First-principles data

crystal, space group, case, theory, result, measured
In6P5Sb, "P3m1, no. 156", -, M06-2X, computed widest gap near the Fermi level 2.336 eV; computed gap between filled and empty levels 2.336 eV, "In6P5Sb (alloy, F-43m): band gap = 1.03 eV (film, 10 K, fit to optical absorption spectrum)"
In2STe2, Fdd2, "neutral In-on-Te antisite, 30-atom cell", DFT-LDA, computed widest gap near the Fermi level 0.244 eV; computed gap between filled and empty levels 0.000 eV, -
TiCrAgS4, "P2/m, no. 10", -, HSE, computed widest gap near the Fermi level 0.887 eV; computed gap between filled and empty levels 0.887 eV; largest spin moment on one atom 2.921 μB, -
ordered In0.5Ga0.5N, "Amm2, no. 38", -, DFT-LDA, computed widest gap near the Fermi level 0.359 eV; computed gap between filled and empty levels 0.359 eV, "In0.5Ga0.5N (alloy, wurtzite, P63mc): band gap = 1.75 eV (film, 295 K, optical absorption)"